Crystal  Symmetry  System  Theory  Remark  Result  experimental value
amorphous Si83Zr9Al8 oxide  -  -  r2SCAN+rVV10  a learned potential made the glass; the cells have voids  volumetric mass density 2.38 g cm⁻³  -
Ca$_{5}$MgO$_{6}$  P-3m1, #164  -  r²SCAN  -  net magnetization 0.0 μB/atom  -
CsCaP$_{3}$O$_{9}$  Pnma, #62  at 300 K  r²SCAN  -  intragrain lattice thermal conductivity along a for a grain size of 100 nm 0.58 W/mK  -
CuAu-ordered CuAlSe$_{2}$  P-4m2, #115  -  r2SCAN+rVV10  -  average volume per atom 21 Å3/atom  CuAlSe2 (I-42d): volume 21.54 Å³/atom (diffraction)
AgBi$_{3}$(101) surface  Imm2, #44  -  r2SCAN+D4  perhaps lowered by a distortion  surface energy per unit area 0.4 J/m2  -
TaO$_{2}$F  Imma, #74  -  HSE06  -  high-frequency dielectric constant ε$_{∞}$ 3.63; refraction index 1.91; n$_{max}$ − n$_{min}$ 0.312; sub-bandgap reflectance 0.097; electronic polarisability 6.77 Å³ per formula unit  -
glassy Ge-Sb-Se-Te (26 at.% Sb, 20 at.% Se and 14 at.% Te, balance Ge)  -  -  r2SCAN+rVV10  a learned potential made the glass  mass per unit volume 5.403 g cm⁻³; Young's modulus of elasticity 33.179 GPa; mean coordination number 3.097; average bond length 2.632 Å; energy of formation from the elements 0.024 eV per atom  -
TlMo$_{2}$O$_{2}$Cl$_{7}$  P-1, #2  -  r2SCAN+U+rVV10  -  24 component of the elastic stiffness tensor in Voigt notation -4.4 GPa; 25 component of the elastic stiffness tensor in Voigt notation -2.8 GPa; 26 component of the elastic stiffness tensor in Voigt notation -0.9 GPa; 34 component of the elastic stiffness tensor in Voigt notation -1.3 GPa; 35 component of the elastic stiffness tensor in Voigt notation 1.6 GPa; 36 component of the elastic stiffness tensor in Voigt notation 2.5 GPa  -
ordered LiTa$_{0.125}$Nb$_{0.875}$O$_{3}$  R3, #146  at 300 K  r²SCAN  -  lattice thermal conductivity (k$_{L}$) 3.7 W/mK; phonon thermal conductivity of the isotopically pure crystal 3.7 W/mK; phonon thermal conductivity for a grain size of 100 nm 3.0 W/mK; lattice heat diffusivity 1.3 mm²/s; isochoric heat capacity Cv 2.97 MJ/(m³ K); specific-heat-weighted anharmonic phonon linewidth in percent of frequency 3.0  -
HgP$_{2}$  R3m, #160  -  r2SCAN and r2SCAN+rVV10  signs depend on the cell's orientation  electronic contribution to the Pockels coefficient r$_{22}$ 2.78 pm/V; electronic contribution to the Pockels coefficient r$_{51}$ -2.91 pm/V; electronic contribution to the Pockels coefficient r$_{33}$ 1.72 pm/V; electronic contribution to the Pockels coefficient r$_{13}$ -1.64 pm/V  -
TiV2W  P4/mmm  -  r²SCAN  -  Ti local moment 0.54 μ_B; V local moment 0.89 μ_B; W local moment -0.28 μ_B  -
AgZnPdF$_{6}$  C2/c, #15  -  HSE06  -  theoretical minimum direct band gap 1.81 eV  -
SnS$_{2}$/HfNBr heterobilayer  -  -  r2SCAN+rVV10 with HSE06 band edges  this method failed a lab check: barrier for holes  barrier height for holes going from HfNBr to SnS$_{2}$ 0.394 eV  -
ScTa$_{2}$O$_{6}$  P321, #150  -  r²SCAN  -  first-neighbor distance r(Ta–O) 1.96 Å; first-neighbor distance r(Sc–O) 2.10 Å  -
InBr$_{3}$  C2/m, #12  at 600 K  r2SCAN+rVV10  -  lattice thermal conductivity (k$_{L}$) 0.76 W/mK; phonon thermal conductivity of the isotopically pure crystal 0.76 W/mK; phonon thermal conductivity for a grain size of 100 nm 0.67 W/mK; lattice heat diffusivity 0.57 mm²/s; isochoric heat capacity Cv 1.33 MJ/(m³ K); specific-heat-weighted anharmonic phonon linewidth in percent of frequency 6.6  -
C$_{9}$H$_{12}$BIO$_{5}$  P-1, #2  -  r2SCAN+rVV10  -  electron occupation of the 2p subshell per carbon atom 2.7; barycentre of the filled part of the C 2p band referenced to the valence band edge E$_{v}$ -5.41 eV; electron occupation of the 1s subshell per hydrogen atom 0.6; barycentre of the filled part of the H 1s band referenced to the valence band edge E$_{v}$ -5.76 eV; electron occupation of the 2p subshell per boron atom 1.3; barycentre of the filled part of the B 2p band referenced to the valence band edge E$_{v}$ -5.63 eV  -
Ir$_{2}$Zn  P-3m1, #164  -  r²SCAN  -  average Bader charge of Ir -0.24 e; average Bader charge of Zn 0.48 e  -
GeSiF6  Fmmm  -  r2SCAN+rVV10  -  m$_{h}$* (DOS) 14 m_e; valence-band effective DOS at room temperature 1.3e+21 cm⁻³; valence-band separation E$_{v1}$ − E$_{v2}$ 1.68 eV  -
Ca$_{3}$Mn$_{2}$Si$_{3}$O$_{12}$  C2/c, #15  -  HSE06  -  theoretical band gap 3.0 eV  -
SnS$_{2}$/MoS$_{2}$ heterobilayer  -  -  r2SCAN+rVV10 with HSE06 band edges  this method failed a lab check: barrier for holes  barrier height for holes going from MoS$_{2}$ to SnS$_{2}$ 1.14 eV  -
InAu$_{2}$Bi  Pm, #6  -  HSE06  doubtful: it relaxed to a cell whose proportions differ from the given one's by over 8%  E$_{form}$ -0.1 eV per atom  -
Gd$_{3}$ONSe$_{2}$  C2/m, #12  -  r²SCAN  -  net magnetization 0.0 μB/atom  -
trigonal V$_{6}$C$_{5}$(0001)/hexagonal WS$_{2}$(0001) interface  -  -  r2SCAN+rVV10  -  smallest cross-interface atomic separation 1.66 Å; interface dipole potential step ΔV 1.05 eV  -
Ba1 Ge2 Pd1 Si1  #107  +2% (100) biaxial strain  HSE06  -  lowest optical-branch frequency at the BZ center (negative for an imaginary mode) 100.4 cm-1  -